First-principles data

We ran DFT (r2SCAN) on RuRh2Pt (space group R-3m) and found that its resistivity times mean free path along worst axis is 9.26 ×10⁻¹⁶ Ω m².

We ran hybrid DFT (HSE06) on Cs3KMn2Cl8 (space group P-3m1) and found that its sizes of the largest moments within atomic spheres (Mn) is 4.29 μB.

When La3Au4Ge4(001) surface (space group Immm) (top layer half a plane of La, then 2 Au) is calculated with DFT (r2SCAN), the work function is 3.27 eV.

We ran r²SCAN+rVV10 on KBiTeS (space group F-43m) and found that its formation energy is -0.80 eV/atom.

When Co6Ga5Ge(010) surface (space group Cmmm) (18.1 Å thick film) is calculated with DFT (PBEsol), the surface energy is 1.47 J/m2.

As measured, HoMn2Si2 (I4/mmm) has a volume of 15.93 Å³/atom (diffraction). When HoMn2Si2 (space group I4/mmm) is calculated with DFT (r2SCAN), the volume is 15.6 Å³/atom.

When SrPuO2(SeO3)2 (space group P-1) is calculated with DFT (r2SCAN), the magnetisation is 0.12 T.

Experimentally, unstrained CaO (NaCl type, Fm-3m) has a smallest direct gap of 6.88 eV (single crystal, 2 K, direct gap at X point). When lime (calcia) (-1.5% uniaxial strain parallel to [110]) is calculated with hybrid DFT (HSE06), the calculated smallest direct gap is 5.636 eV.

We ran DFT (PBEsol) on the neutral V(Al) defect (site 1 of 2) in Y3AlO6 (space group R-3) (40-atom supercell, referenced to the pure elements) and found that its formation energy is 12.74 eV.

We ran DFT (r2SCAN) on Fr2CaTe2 (space group Ibam) and found that its volume is 52.4 Å³/atom.

When Sc2RuSn (space group P4/mmm) is calculated with hybrid DFT (HSE06), the density of states within about 0.2 eV of the Fermi level is 0.257 states/eV per atom and the mean Fermi velocity is 6.572 10⁵ m/s.

We ran r²SCAN+U on K2SrNi(NO2)6 (space group Fm-3) and found that its mean Bader charge (K) is 0.92 e, its mean Bader charge (Sr) is 1.67 e, its mean Bader charge (Ni) is 1.21 e, its mean Bader charge (N) is 0.45 e and its mean Bader charge (O) is -0.62 e.

When GeSb4Se7 (space group P-3m1) is calculated with r²SCAN shifted to the HSE06 gap with spin–orbit coupling, the refractive index at 589 nm (across c) is 5.38 and the refractive index at 589 nm (along c) is 6.27.

We ran hybrid DFT (HSE06) on RbGaP4O12 (space group C2/m) and found that its calculated band gap is 6.87 eV.

When orthorhombic PtSi (100) deposited on cubic CdSe (110) is calculated with r²SCAN+rVV10, the shortest distance across is 2.28 Å and the interface dipole is 0.16 eV.

When CuV3(PO4)6 (space group R3) is calculated with DFT (r2SCAN), the elastic constant (C11) is 139 GPa, the elastic constant (C12) is 14.6 GPa, the elastic constant (C13) is 45.7 GPa, the elastic constant (C33) is 95.9 GPa, the elastic constant (C44) is 46.3 GPa and the elastic constant (C14) is -5.5 GPa.

We ran hybrid DFT (HSE06) on Pt on Si's site in amorphous Si4O5N2 (remark: this method failed its lab check in oxides; a learned potential made the glass; HSE06 spreads holes too much in silica) and found that its standard deviation over sites of the transition level above valence band (+1/0) is 0.62 eV, its standard deviation over sites of the transition level above valence band (0/-1) is 0.42 eV and its standard deviation over sites of the transition level above valence band (-1/-2) is 0.68 eV.

We ran DFT (PBEsol) on Au3Al (space group P-6m2) and found that its resistivity from phonons at 300 K (in the basal plane) is 10.04 μΩ cm, its resistivity from phonons at 300 K (along c) is 8.407 μΩ cm, its electron-phonon coupling constant λ is 0.262 and its electrons' mean free path at 300 K is 17.76 nm.

When amorphous Ga22Ge15Se63 is calculated with r²SCAN+rVV10 (remark: a learned potential made the glass), the density is 4.52 g/cm³.

When CsBa2Mn2H11 (space group I4/mmm) is calculated with DFT (r2SCAN), the net magnetic moment is 0.50 μB/atom.

We ran r²SCAN with HSE06 band edges on the Si(B) defect in magnesium heptaboride (space group Imma) (Wyck. 8h, x/a = 0, y/b = 0.14, z/c = 0.38, allowed chemical potentials that minimize the defect's E_f) (remark: further charges may be stable) and found that its formation energy with Fermi level in mid gap is 1.64 eV.

We ran hybrid DFT (HSE06) on AgInSn (space group Ima2) and found that its formation energy is 0.01 eV/atom.

We ran DFT (r2SCAN) on Ni3Cu4Ge2 (space group P-62m) and found that its elastic constant (C11) is 262 GPa, its elastic constant (C12) is 154 GPa, its elastic constant (C13) is 124 GPa, its elastic constant (C33) is 230 GPa and its elastic constant (C44) is 51.3 GPa.

When Na2CoAlO4 (space group Imma) is calculated with DFT (r2SCAN), the shear modulus is 127 GPa and the Young's modulus is 304 GPa.